Computed values

1. Cd₃TeSe₂ in Fdd2: r2SCAN+rVV10 highest phonon frequency 200 cm-1, highest longitudinal phonon frequency at gamma 200 cm-1, mean phonon frequency 116 cm-1, Debye temperature of the mean phonon frequency 222 K, widest phonon gap 8 cm-1, zero point energy 21.5 meV/atom
2. BaCuScTe₂Se in Cmcm, hydrogen interstitial, in the growth that favours it most: r2SCAN+rVV10 with HSE06 band edges (remark: further charges may be stable) formation energy with Fermi level at valence band top (charge +1) 1.43 eV, formation energy with Fermi level at valence band top (charge 0) 2.12 eV, formation energy with Fermi level at valence band top (charge -1) 2.71 eV
3. zinc blende ZnSe: HSE06 hybrid DFT (remark: doubtful: it includes the strain energy of another functional's geometry) formation energy -0.87 eV/atom; vs expt.: formation enthalpy = -163 kJ/mol, or -0.846 eV/atom
4. Nb₃Al₂C in P4₁32, silver replacing niobium, 1 in 12: r2SCAN meta-GGA lattice constant a 7.100 Å, mean distance from the doped site to its 2 nearest neighbours 2.304 Å, change in volume per atom 0.227 %
5. HfMn in Pm-3m: PBEsol+DMFT at 600 K with a fixed double counting, paramagnetic paramagnet's gap by DMFT 0.0 eV, mass enhancement by DMFT 2.01, electronic heat capacity coefficient γ by DMFT, per formula unit 18.0 mJ/(mol K²), largest instantaneous local moment along one axis by DMFT 2.26 μB, paramagnet's largest lasting local moment along one axis by DMFT 1.16 μB
6. Hf₃TaRu₄ in P4/mmm: r2SCAN meta-GGA net magnetic moment 0.00 μB/atom
7. WGe2 on ZnTe(110): r2SCAN with HSE06 band edges (remark: this method failed a lab check: a barrier's change between two contacts on one III–V crystal; this method failed a lab check: a barrier's change between two nitrides or other such compounds on Si or Ge) electron barrier 1.32 eV, hole barrier 0.64 eV
8. InMoO₄ in Cmmm: HSE06 hybrid DFT calculated band gap 1.95 eV
9. Al₃GaGe₄Se₄ in C2/m: PET-OMat-S (machine-learned potential) (remark: doubtful: it includes the strain energy of another functional's geometry) formation energy -0.47 eV/atom
10. cesium hexaiodostannate(IV) double perovskite(331), terminated by 2 I (out of CsI₃) over CsI (out of CsI₃) and Sn, from the bulk band edges: HSE06 hybrid DFT surface ionization energy 6.50 eV; vs expt.: Cs2SnI6 (Fm-3m): surface ionisation energy = 5.94 eV (powder, 300 K, UPS)
11. K₂Co(HPO₃)₂·2H₂O(100) in C2/m, terminated by H over K, from the bulk band edges: r2SCAN+U surface electron affinity 1.10 eV
12. GeH3BCl5NSi in P21/m: MACE-MPA-0+D3(BJ) (machine-learned potential) lowest optical phonon at the zone centre (negative if imaginary) 14.33 cm⁻¹
13. InGaAl₂Sb₄ in Cm: DFT (PBEsol) hole mass (harmonic mean over directions) 0.082 m_e, shear modulus (Hill average) 27.11 GPa, Young's modulus (Hill average) 68.95 GPa, highest zone-centre vibration of the computed cell 310.8 cm⁻¹, Poisson's ratio (Hill average) 0.272, Vickers hardness (empirical estimate) 4.094 GPa
14. Ba₂Re₆S₁₁ in R3̄c: r2SCAN meta-GGA distance to the next valence band 0.00 eV
15. SrNiGeN in P4/nmm: r2SCAN meta-GGA field gradient Vzz (Sr) 5.69 ×10²¹ V/m², field gradient's asymmetry (Sr) 0.00, quadrupole coupling size (Sr) 41.9 MHz, highest NQR line (Sr) 6.99 MHz, field gradient Vzz (Ni) -2.09 ×10²¹ V/m², field gradient's asymmetry (Ni) 0.00
16. Rb2Ca2Si3O9 in Pc: r2SCAN meta-GGA elastic constant (C46) 4.0 GPa